Calculated properties

Q: What does r2SCAN give for Al3AgY3Si2 (P-62m)?
A: The V/N is 19.9 Å³/atom.

Q: What does r2SCAN give for Sc8CTe4S3 (R-3m)?
A: The V/N is 20.6 Å³/atom.

Q: What does r2SCAN give for NaSb (P21/c)?
A: The V/N is 29.8 Å³/atom.
When it is measured, the volume is 29.80 Å³/atom (diffraction).

Task: estimate the SevenNet-0 (machine-learned potential) result for InGa3Al4N8 (P3m1) (at 6 GPa).
Answer: V/N 11.3 Å³/atom